Table 9. Electron affinity of some elements
Element	EA (kJ/mol)
Na	53
Mg	unbound
Al	42
Si	134
P	72
S	200